DFT results

Q: What does PBEsol give for RhLiSi2 (space group P2_1/m)?
A: The mean atomic volume is 14.0 Å³ per atom.

Task: estimate the r2SCAN+rVV10 result for Tl3IBr2 (space group P-3m1).
Answer: mean atomic volume 37.8 Å³ per atom

Q: What does r2SCAN+D3(BJ) give for LiKO (space group Cmce)?
A: The mean atomic volume is 14.0 Å³ per atom.

Task: estimate the HSE06 result for Co7Ag (space group P-6m2) (remark: doubtful: the cell isn't fully relaxed).
Answer: mean atomic volume 13.1 Å³ per atom

Q: What does r2SCAN+rVV10 give for LaNaSeS (space group R3m)?
A: The mean atomic volume is 26.5 Å³ per atom.

Q: What does r2SCAN+U+rVV10 give for ordered VI1.5Br0.5 (space group C2/m)?
A: The mean atomic volume is 31.3 Å³ per atom.

Task: estimate the r2SCAN result for RuPb2I6 (space group P-31m).
Answer: mean atomic volume 41.9 Å³ per atom

Task: estimate the r2SCAN+rVV10 result for V2CS2 (space group R-3m).
Answer: mean atomic volume 13.7 Å³ per atom

Task: estimate the r2SCAN+rVV10 result for AmZnFrTe3 (space group Cmcm).
Answer: mean atomic volume 37.4 Å³ per atom

Q: What does PBEsol give for GaZr4Si (space group P4/mcc)?
A: The mean atomic volume is 19.3 Å³ per atom.

Task: estimate the r2SCAN+rVV10 result for C24H15F6O8PS8 (space group P-1).
Answer: mean atomic volume 11.0 Å³ per atom

Q: What does r2SCAN+rVV10 give for C12H10O16Tb2 (space group P-1)?
A: The mean atomic volume is 9.9 Å³ per atom.
In the lab, C12H10O16Tb2 (P-1) shows a volume of 10.27 Å³/atom (293 K, diffraction).

Task: estimate the PET-MAD-S 1.6 (machine-learned potential) result for Pt2LaAs (space group I-42d).
Answer: mean atomic volume 24.0 Å³ per atom

Q: What does r2SCAN give for ordered KNa0.5Li0.5O (space group Ibam)?
A: The mean atomic volume is 14.6 Å³ per atom.

Q: What does r2SCAN give for Zn2Ag4Ca (space group I4/mmm)?
A: The mean atomic volume is 18.4 Å³ per atom.

Q: What does r2SCAN give for BiNi4Sb12 (space group Im-3)?
A: The mean atomic volume is 23.4 Å³ per atom.

Task: estimate the r2SCAN result for Pt5Fe4Nb (space group P4/mmm).
Answer: mean atomic volume 14.4 Å³ per atom

Q: What does r2SCAN+rVV10 give for BaLaAgSeS2 (space group Cmcm)?
A: The mean atomic volume is 27.2 Å³ per atom.

Task: estimate the PBEsol result for WBiN3 (space group R3c).
Answer: mean atomic volume 12.8 Å³ per atom

Task: estimate the PBEsol result for In2Te (space group C2/m) (-4.5% biaxial strain in the (001) plane).
Answer: mean atomic volume 28.8 Å³ per atom

Q: What does r2SCAN give for Al9Ca2Sr3 (space group R-3m)?
A: The mean atomic volume is 24.1 Å³ per atom.

Q: What does r2SCAN+rVV10 give for SbAsSe3 (space group Pnma)?
A: The mean atomic volume is 25.8 Å³ per atom.

Q: What does LDA give for zinc-blende InSb (space group F-43m) (+1.6% biaxial strain in the (110) plane)?
A: The mean atomic volume is 34.4 Å³ per atom.
Experimentally, unstrained InSb (F-43m) has a volume of 33.98 Å³/atom (diffraction).

Q: What does MACE-MPA-0+D3(BJ) (machine-learned potential) give for CaSr3SO3 (space group Amm2)?
A: The mean atomic volume is 18.5 Å³ per atom.